First-principles data

With HSE06 + SOC, we obtain for conduction-band electrons in monoclinic FHfO4V (space group C2/m, no. 12) a Seebeck coefficient at 900 K and a carrier concentration of 1e+18 cm⁻³ of -708 μV K⁻¹, a Seebeck coefficient at 900 K and a carrier concentration of 1e+19 cm⁻³ of -510 μV K⁻¹, a Seebeck coefficient at 900 K and a carrier concentration of 1e+20 cm⁻³ of -314 μV K⁻¹ and a Seebeck coefficient at 900 K and a carrier concentration of 1e+21 cm⁻³ of -136 μV K⁻¹. With r2SCAN, we obtain for tetragonal Al2PdRu (space group P4/mmm, no. 123) a density of electronic states at ε_F of 0.19 per eV per atom. With PBEsol, we obtain for tetragonal Ag2IrNi (space group I4/mmm, no. 139) an E_f of 0.47 eV atom⁻¹. Calculations on monoclinic ordered K1.5Na0.5PaTe3 (space group C2/m, no. 12) with r2SCAN+rVV10 yield an atomic volume of 36.5 A^3/atom. Calculations on MnRu5Si4 (space group P4/mmm) with r2SCAN yield a shear modulus μ of 110 GPa, a Young's modulus of 288 GPa, a Poisson ratio of 0.31, a D_calc of 8.87 g/cc, a K of 250 GPa and a universal elastic anisotropy (A_U) of 0.54. With r2SCAN, we obtain for a (10-10) slab of strontium hexagallate magnetoplumbite (terminated by Sr (out of SrGa6O2) over O, half a layer of O, Ga6O2 (out of SrGa6O2) and 2 O, from the bulk band edges) a surface ionisation energy of 6.84 eV. Calculations on trigonal CrF6MgRb (space group P312, no. 149) with SCAN0 yield a net magnetic moment μ of 0.33 μB/atom. Calculations on tetragonal ordered InAs0.5P0.5 (space group P-4m2, no. 115) (at 300 K) with r2SCAN+rVV10 yield a percentage ratio of third-order to harmonic forces under classical thermal sampling of 18, a 4ph percentage of the scattering rate of heat-carrying modes of 32 and a Wigner coherence term as a percentage of total κ_L of 0.00. With r2SCAN+rVV10, we obtain for monoclinic BiGaIn (space group P21/m, no. 11) an absolute value of eQV_zz/h at the gallium nucleus of 19.4 MHz, a highest nuclear quadrupole resonance frequency of gallium of 10.3 MHz, an electric field gradient V_zz at Bi of -23.5 ×10²¹ V/m², an electric field gradient asymmetry η at the bismuth nucleus of 0.18, an absolute value of eQV_zz/h at the bismuth nucleus of 239 MHz and a highest nuclear quadrupole resonance frequency of bismuth of 39.8 MHz. With r2SCAN, we obtain for ScHfNi2Sn2 (space group P3m1) a L* (CIELAB colour) of 75, a color coordinate a* of 3, a b* coordinate in CIELAB colour space of 4 and a chroma in the CIE L*a*b* colour space of 5. With r2SCAN+rVV10, we obtain for the (001) surface of SrCoSi (space group P4/nmm) (ending in Sr over Si) a workfunction of 2.78 eV. Calculations on CsPbBr3 (space group P4/mbm) (+1.2% biaxial strain in the (001) plane) with r2SCAN yield an electron band mass of 0.25 m₀. With r2SCAN, we obtain for Y4Ge3 (space group I-43d) a C_abs/V of a small sphere in water (400–700 nm) of 16 μm²/μm³ and a C_abs/V of a small sphere in water (700–1350 nm) of 4.7 μm²/μm³. Calculations on tetragonal Al2MgZn2 (space group I4/mmm, no. 139) with r2SCAN yield an E_f of -0.02 eV atom⁻¹. Calculations on tetragonal ordered Ba0.0625Sr0.75Ca0.1875 (space group P4/mmm, no. 123) with r2SCAN yield an avg. Bader vol. (Ba) of 52.1 Å3, an avg. Bader vol. (Sr) of 49.0 Å3 and an avg. Bader vol. (Ca) of 79.5 Å3. When CH7NO (Pbca) is measured, the volume is 8.34 Å³/atom (180 K, diffraction). With r2SCAN+rVV10, we obtain for orthorhombic CH7NO (space group Pbca, no. 61) an atomic volume of 7.4 A^3/atom. Calculations on rhombohedral AuCu3S2 (space group R-3m, no. 166) with r2SCAN yield an ab-plane hole mass of 2.0 m₀ and a hole mass parallel to the c-axis of 1.2 m₀. With r2SCAN, we obtain for a (100) slab of orthorhombic AlN2Y (space group Pmc21, no. 26) a surface energy σ of 1.36 J/m^2. With r2SCAN, we obtain for an isolated Ta impurity in AlB2-type titanium diboride (space group P6/mmm, no. 191) a solution energy of Ta of -2.52 eV, an enthalpy of solution of Ta at saturation of -0.15 eV and a change in supercell volume due to one Ta atom of 1.8 Å3. Calculations on tetragonal BaGe4Ir4La (space group P4/mmm, no. 123) with r2SCAN yield a DOS at the Fermi level (SOC included) of 0.49 per eV per atom. With r2SCAN, we obtain for orthorhombic NbSiZr (space group Pnma, no. 62) an E_f of -0.81 eV atom⁻¹. With r2SCAN, we obtain for orthorhombic FeNi (space group Pmmn, no. 59) a width of the hyperbolic frequency range of 0.00 eV and a mean imaginary part of the interband dielectric function from 800 to 2500 nm of 26. With r2SCAN, we obtain for Ba2RuO6 (space group Amm2) (remark: the magnetic order is undecided) a net magnetic moment μ of 0.22 μB/atom. Calculations on IrTeSe2 (space group P1) with r2SCAN yield a 24 component of the elastic stiffness tensor in Voigt notation of 1.9 GPa, a 25 component of the elastic stiffness tensor in Voigt notation of 1.2 GPa, a 26 component of the elastic stiffness tensor in Voigt notation of 10.3 GPa, a 34 component of the elastic stiffness tensor in Voigt notation of -1.5 GPa, a 35 component of the elastic stiffness tensor in Voigt notation of 2.4 GPa and a 36 component of the elastic stiffness tensor in Voigt notation of -2.7 GPa.